What is the first ionization potential of scandium? It is 6.56 eV. The element titanium has a first ionization potential of 6.83 eV.